Simulation summary

| Compound | Space group | System | experiment | Theory | Remark | Result |
|---|---|---|---|---|---|---|
| L12 Ti3Hg | - | - | - | DFT (r2SCAN) | - | interband ε2 (3 eV) 15; interband ε2 (5 eV) 7.2 |
| Fe3 O12 P3 Sr1 | Imma | - | - | r²SCAN+U | - | electron effective mass 32.00 m_e |
| InB4O7 | Pmn21 | at 600 K | - | DFT (r2SCAN) | - | cubic forces at classical thermal displacements percent of harmonic 14; four phonon percent of heat carrying phonons scattering 12; tunnelling percent of conductivity 23 |
| Na2 O7 Te1 U1 | Ama2 | - | - | hybrid DFT (HSE06) | - | electronic permittivity 3.41; refractive index 1.85; birefringence 0.075; reflectance below the gap 0.088; electronic polarisability 15.7 Å³ per formula unit |
| ScF3 | P6/mmm | electrons | - | r²SCAN + SOC | - | Seebeck coefficient at 300 K (doping 1e+18 per cm³) -704 μV/K; Seebeck coefficient at 300 K (doping 1e+19 per cm³) -506 μV/K; Seebeck coefficient at 300 K (doping 1e+20 per cm³) -311 μV/K; Seebeck coefficient at 300 K (doping 1e+21 per cm³) -126 μV/K |
| Ca3 O6 S1 | R-3 | - | - | DFT (r2SCAN) | - | elastic constant C33 250.1 GPa; elastic constant C44 50.14 GPa; Poisson's ratio (Hill average) 0.328; longitudinal speed of sound in a polycrystal 7.663 km/s; transverse speed of sound in a polycrystal 3.876 km/s; elastic Debye temperature 576.9 K |
| Bi2S3 | C2/m | - | Bi2S3 (Pnma): Young's modulus = 41.5 GPa, bulk modulus = 36.6 GPa (pressure-volume equation of state); Bi2S3 (bismuthinite, Pnma): density = 6.78 g/cm³ (natural mineral) | r²SCAN+rVV10 | - | shear modulus 20.4 GPa; Young's modulus 54.1 GPa; Poisson ratio 0.33; density 6.55 g/cm³; hydrostatic bulk modulus 52.4 GPa; universal anisotropy index 0.77 |
| H6 K3 Y1 | P2_1/c | - | - | an estimate of Ce³⁺'s light (r²SCAN+U ΔSCF and a learned potential's force constants) | - | estimated Stokes shift of Ce³⁺ 0.27 eV; estimated width of each of Ce³⁺'s two emission bands at 300 K 316 meV |
| half-Heusler ZrCoAs | - | biaxial ε∥ = -2.4%, (001) plane | - | DFT (PBEsol) | - | lowest optical phonon at the zone centre (negative if imaginary) 211.3 cm⁻¹; mean lattice thermal conductivity at 300 K 24.33 W/(m K); lattice thermal conductivity across the c axis at 300 K 25.06 W/(m K); lattice thermal conductivity along the c axis at 300 K 22.87 W/(m K); mean lattice thermal conductivity at 300 K with a single isotope of each element 25.07 W/(m K) |
| ordered SrRh2Sb1.5As0.5 | P-4m2 | - | - | DFT (r2SCAN) | - | states at the Fermi level 0.49 per eV per atom |
| KNaS | Pnma | F on S's site | - | r²SCAN with HSE06 band edges | - | emission width at 300 K (hole capture at charge 0) 0.50 eV |
| Ca5MgTe6 | C2/m | - | - | r²SCAN+rVV10 | - | electron mass (at 7° from [10−1]) 0.37 m_e; electron mass (at 7° from [101]) 0.38 m_e; electron mass (along b) 0.39 m_e |
| InMo3Se3 | P63/m | - | - | DFT (r2SCAN) | - | percent change of axes for 1 percent of volume (a) 0.48; percent change of axes for 1 percent of volume (c) 0.04 |
| Au1 Rb1 S1 | P-6m2 | lattice fixed to that of RbAgS | - | DFT (PBEsol) | - | theoretical band gap 0.00 eV |
| Ag1 Mo3 O14 P2 | P2_1/m | - | - | r²SCAN+U | - | energy above hull 4 meV/atom; density 4.41 g/cm³ |
| F1 I1 Te1 Zr1 | R3m | - | - | r²SCAN+rVV10+SOC | - | hole mass (harmonic mean over directions) 0.865 m_e |
| ordered Bi2Te2.5S0.5 | Cm | mobile electrons | - | r²SCAN + SOC | The undoped crystal's own electrons and holes change the coefficient by 10 μV/K or more up to 10¹⁹ per cm³ at 300 K, up to 10¹⁹ at 600 K and up to 10²⁰ at 900 K, and the second set's often at heavier doping and lower temperature too. Those values hang on the gap, and on giving electrons and holes the same relaxation time. r2SCAN usually makes a gap too narrow. HSE06 gives these bands a gap of 0.04 eV | Seebeck coefficient at 600 K (doping 1e+18 per cm³) -11 μV/K; Seebeck coefficient at 600 K (doping 1e+19 per cm³) -49 μV/K; Seebeck coefficient at 600 K (doping 1e+20 per cm³) -90 μV/K |
| Ce2 Cs1 Cu1 S4 | Cmcm | - | - | r²SCAN+rVV10 | - | mean Bader basin volume (Cs) 34.3 Å³; mean Bader basin volume (Ce) 20.6 Å³; mean Bader basin volume (Cu) 14.0 Å³; mean Bader basin volume (S) 30.0 Å³ |
| MgZrPdAg | F-43m | - | - | LDA (VWN) | - | density of states within about 0.2 eV of the Fermi level 0.794 states/eV per atom; mean Fermi velocity 3.985 10⁵ m/s |
| potassium triselenide (010) grown on Bi2TeO6(010) | - | - | - | r²SCAN+rVV10 | - | work of separation 0.803 J/m²; shortest distance across 2.63 Å; interface dipole -2.02 eV |
| La2 Te4 Y1 | I-42d | - | - | r²SCAN+rVV10 | - | mean Bader charge (La) 1.61 e; mean Bader charge (Y) 1.78 e; mean Bader charge (Te) -1.25 e |
| In2 Se5 | C2/m | - | - | r²SCAN+rVV10 | - | bulk over shear modulus 1.73; longitudinal sound speed 2.71 km/s; transverse sound speed 1.55 km/s; mean sound speed 1.72 km/s; Debye temperature 171 K; minimum lattice thermal conductivity 0.36 W/(m K) |
| NaGe3P3 | Pmc21 | on the r2SCAN structure | - | PBE0 | - | theoretical least direct gap 2.71 eV |
| Al5 Cu6 | Cmmm | - | - | DFT (r2SCAN) | - | unscreened plasma energy of free electrons 6.25 eV; least unscreened plasma energy over polarisations 5.89 eV; lowest plasmon 15.99 eV; plasmonic quality −ε1/ε2 at 633 nm 0.03; sunlight absorbed by an opaque piece 31 %; daylight through a 10 nm film 12 % |
| Bi1 La4 Se3 | R-3m | - | - | DFT (r2SCAN) | - | resistivity at 300 K of a square wire 8 nm wide in r2SCAN 55.6 μΩ cm |
| Au1 Cl6 Cs1 Si2 | Pa-3 | (100) surface | - | DFT (r2SCAN) | - | surface energy 0.06 J/m2 |
| Ag2GaAlS4 | I-4 | Sr on Ag's site, site 2c at 0 0.5 0.25, in the growth that favours it most | - | r²SCAN with HSE06 band edges | - | formation energy with Fermi level at valence band top (charge +1) 0.08 eV; formation energy with Fermi level at valence band top (charge 0) 2.74 eV; formation energy with Fermi level at valence band top (charge -1) 5.84 eV |
| C1 O3 Sr1 | P2_1/m | - | C1 O3 Sr1 (Pnma): field gradient asymmetry = 0.16 (for Sr, by nuclear magnetic resonance, on a powder), quadrupole coupling = 8.4 MHz (for Sr, for ⁸⁷Sr, by nuclear magnetic resonance, on a powder) | DFT (r2SCAN) | - | field gradient Vzz (Sr) -3.05 ×10²¹ V/m²; field gradient's asymmetry (Sr) 0.86; quadrupole coupling size (Sr) 22.5 MHz; highest NQR line (Sr) 3.51 MHz; field gradient Vzz (C) 3.06 ×10²¹ V/m²; field gradient's asymmetry (C) 0.01 |
| Au2 Ga2 Sr1 | I4/mmm | - | - | DFT (r2SCAN) | - | resistivity times mean free path along worst axis 13.9 ×10⁻¹⁶ Ω m² |
| Po1 Se5 Tl4 | I4/m | - | - | r²SCAN+rVV10 | - | mean Bader basin volume (Tl) 26.3 Å³; mean Bader basin volume (Po) 25.9 Å³; mean Bader basin volume (Se) 29.6 Å³ |
| terbium(0001) grown on hexagonal gallium nitride (0001)A | - | - | - | r²SCAN+rVV10 | - | shortest distance across 2.13 Å; interface dipole -2.28 eV |
| C18H26N2O20Yb2 | P-1 | - | - | r²SCAN+rVV10 shifted to the HSE06 gap | - | onset of direct absorption at 1 per μm 4.58 eV; theoretical onset above band gap 0.02 eV; onset of direct absorption at 10 per μm 7.56 eV; direct absorption at 589 nm 0.00 per μm; efficiency of an ideal solar cell 0.5 μm thick by direct absorption 0.0 % |